GaMgNa$_2$F$_6$ (space group R$\bar{3}$, rhombohedral)
functional: r²SCAN+U
maximum local magnetic moment: 0.26 μB
μ_0M_s: 0.00 T
energy change from FM to the most stable non-FM ordering: -36 meV per magnetic atom

Ta (space group Im-3m), at 16 GPa
functional: r²SCAN
density of states N(E) averaged over approximately E$_F$ ± 0.2 eV: 1.173 states/eV per atom
mean Fermi speed: 6.673 10⁵ m/s

CuNi$_7$CoCa$_3$ (space group Cm, monoclinic)
functional: r²SCAN
magnetic moment: 0.33 μB per atom

CdLu$_2$O$_4$ (space group Fd$\bar{3}$m, cubic)
functional: HSE06
calculated energy gap: 3.81 eV

rhombohedral CsGeCl3 (space group R3m)
functional: r²SCAN+rVV10
density ρ: 3.37 g/cm^3
energy above the lowest-energy combination of other phases: -16 meV atom⁻¹
cohesive energy: 3.35 eV per atom
expt.: CsGeCl3 (hexagonal): density 3.15 g/cm³ (298 K)

Ni$_2$CuI$_6$ (space group C2/m, monoclinic), sheet, 2 ML
functional: r²SCAN+rVV10
remark: not the ground state; doubtful: it includes the strain energy of another functional's geometry
cleaving energy: 0.24 J/m^2

In$_2$AlCu$_3$O$_6$ (space group C2/m, monoclinic)
functional: PBEsol
volume: 12.3 Å^3/atom

TaCsSe$_3$ (space group P6$_3$mc, hexagonal)
functional: HSE06
calculated smallest direct gap: 0.54 eV

Zr$_2$PbBaO$_6$ (space group R3, rhombohedral)
functional: HSE06
optical dielectric constant: 4.69
wavenumber of the lowest optical phonon at the Γ point: 34 1/cm
maximum phonon frequency ω$_{max}$ at Γ (with NAC): 810 1/cm

NbNaN$_2$ (space group P6$_3$/mmc, hexagonal)
functional: HSE06
calculated energy gap: 1.89 eV

AlTiOs$_2$ (space group Fm$\bar{3}$m, cubic)
functional: r²SCAN
bulk elastic modulus: 261 GPa

cadmium thiochromite thiospinel
functional: r²SCAN
maximum local magnetic moment: 2.81 μB
expt.: ordered moment 3 μB (normal cubic spinel, single crystal, for Cr, 2 K, SQUID magnetometry)

theta-aluminum(III) oxide, (0 0 1) face, 10.9 Å thick film
functional: PBE+D3
surface EA: 3.82 eV
expt.: Al2O3 (amorphous): surface electron affinity 3 eV

silver monoiodide (space group P4$_2$/ncm, tetragonal)
functional: HSE06
calculated energy gap: 3.11 eV
expt.: AgI (wurtzite, P63mc): band gap 2.8 eV (300 K)

hexagonal lithium tetrahydridoborate
functional: PBE
density ρ: 0.64 g/cm^3
energy above the lowest-energy combination of other phases: 29 meV atom⁻¹
cohesive energy: 3.13 eV per atom
expt.: LiBH4 (Pnma): density 0.666 g/cm³

Co$_3$Ba$_3$O$_8$ (space group P2$_1$, monoclinic)
functional: r²SCAN+U
density ρ: 5.99 g/cm^3